formula, symmetry, case, method, remark, result, expt.
Li6NpO6, R-3m, -, r2SCAN+U, -, computed E_gap 3.11 eV, -
Na3RhS6Ti2, #12, -, DFT-r2SCAN, -, me* along b 1.7 m_0; electron effective mass along c 2.4 m_0; effective mass of electrons normal to the (100) plane 22 m_0, -
ScPt (111) [Pm-3m]/CaMg2Sb2 (0001) [P-3m1], -, -, r2SCAN+rVV10 with HSE06 band edges, this method failed a lab check: a barrier's change between two metals on one substrate, n-type Schottky barrier height 1.14 eV; p-type Schottky barrier height 0.04 eV, -
AlPdTi, #194, biaxially strained by -1% in the (0001) plane, PET-OMAD-S (machine-learned potential), -, strain energy 2.929 meV atom⁻¹; mean in-plane stress σ∥ (positive = tensile) -3.163 GPa, -
TiCu2Al, Fm-3m, "Cr substituting for Cu, 1 in 16", DFT-r2SCAN, -, lattice constant a 5.981 Å; average of the 8 shortest interatomic distances from the doping site 2.567 Å; lattice volume change on a per-atom basis 0.051 %, -
tetragonal YOCl, P4/nmm, "(100) surface, 3.9 Å film", HSE06@PBE, -, surface ionization energy 8.42 eV, -
B2Ir3Pr, #191, -, DFT-r2SCAN, -, unscreened Drude plasma frequency ħω_p 4.15 eV; lowest principal unscreened plasma frequency 3.55 eV; lowest bulk plasmon energy 14.16 eV; solar absorptance of an opaque sample 46 %; light transmittance τv of a 10 nm layer 21 %; width of the photon-energy range with hyperbolic dispersion 0.00 eV, -
Cs4TlAs3, Pmm2, -, PET-MAD-S 1.6 (machine-learned potential), -, wavenumber of the lowest-lying optical phonon at the Brillouin zone centre (negative if imaginary) 11.74 1/cm, -
Co3GaRu2, #65, -, r2SCAN-L, -, magnetization M 0.60 Bohr magnetons per atom, -
BaTa2F6, P-31m, -, DFT-HSE06, -, electron effective mass m* 0.25 m_0, -
MnFe2TiO6, R3, "gap: HSE06, wavelength: 589, thickness: 30", "r2SCAN+U with independent particles and HSE06's gap, at long wavelengths", -, zero-frequency IPA refractive index n(0) 2.47; long-wavelength birefringence in the independent-particle approximation 0.095, -
alpha-OPb, #129, -, r2SCAN+rVV10, -, ρ 9.31 g cm⁻³; energy above the lowest-energy combination of other phases -198 meV atom⁻¹; E_coh per atom 4.21 eV atom⁻¹, "density 9.36 g/cm³ (red, 298 K), cohesive energy 3.4214 eV per atom (red, 0 K)"
AlBaGaO4, #5, -, r2SCAN + spin-orbit coupling, -, valence-band spin splitting Δv 0.00 meV; magnitude of the conduction-band spin splitting 0.00 meV, -
FLiN3Sr2Ta, #61, -, DFT-r2SCAN, -, volume 15.0 Å^3/atom, -
Ti, P6/mmm, +2.4% uniaxial strain along [1-100], DFT (LDA), without LO-TO splitting, highest phonon wavenumber at q = 0 (without LO–TO splitting) 223 1/cm, -
WSe2 (0001) [P63/mmc] covered by CuSe2 (010) [Pnnm], -, -, r2SCAN+rVV10, -, shortest interfacial contact distance 3.34 Å; interface dipole 0.167 eV, -
Co3AuAl4, P4/mmm, -, DFT-r2SCAN, -, Au atomic magnetic moment μ(Au) 0.05 Bohr magnetons; Al atomic magnetic moment μ(Al) -0.03 Bohr magnetons, -
monoclinic NaNiO2, -, -, rVV10, -, lattice constant a 5.462 Å; unit-cell edge length b 2.880 Å; unit cell dimension c 5.585 Å; lattice angle β 111.26 °, "a = 5.319, b = 2.845, c = 5.583 Å (Rietveld refinement of powder X-ray and neutron diffraction, on the paper's own axes)"
As2CaCu, #62, -, DFT-r2SCAN, -, Vzz(Ca) -0.46 ×10²¹ V/m²; ηQ(Ca) 0.45; magnitude of CQ(Ca) 0.451 MHz; maximum calcium nuclear quadrupole resonance (NQR) frequency 0.095 MHz; Vzz(Cu) 1.49 ×10²¹ V/m²; ηQ(Cu) 0.10, -
Co3CrV2, #65, -, DFT-r2SCAN, -, "relative change in magnetic moment per unit volumetric strain, (dM/M)/(dV/V) 0.99; B 199 GPa", -
MgO, #72, -, r2SCAN shifted to the HSE06 gap, -, energy at which direct absorption first reaches 1 per micrometre 4.90 eV; computed onset energy in excess of the band gap Eg 0.07 eV; energy at which direct absorption first reaches 10 per micrometre 5.89 eV; 589 nm absorption coefficient due to k-conserving transitions 0.00 per μm; ideal solar cell efficiency for a 0.5 μm thick absorber with direct absorption only 0.0 %, -
"Ca3VN3 (100) [Cmcm] covered by HfO2 (100) [Pca21], coincidence cell 2", -, -, r2SCAN+rVV10, -, interface separation energy 1.82 J/m²; shortest interfacial contact distance 2.04 Å; interface dipole 1.76 eV, -
Al7Ba2InIr2, #10, -, DFT-PBEsol, -, E_form -0.46 eV atom⁻¹, -
InGa3As3N, Pm, +2.4% uniaxial strain along [001], DFT-HSE06, -, volume 21.0 Å^3/atom, -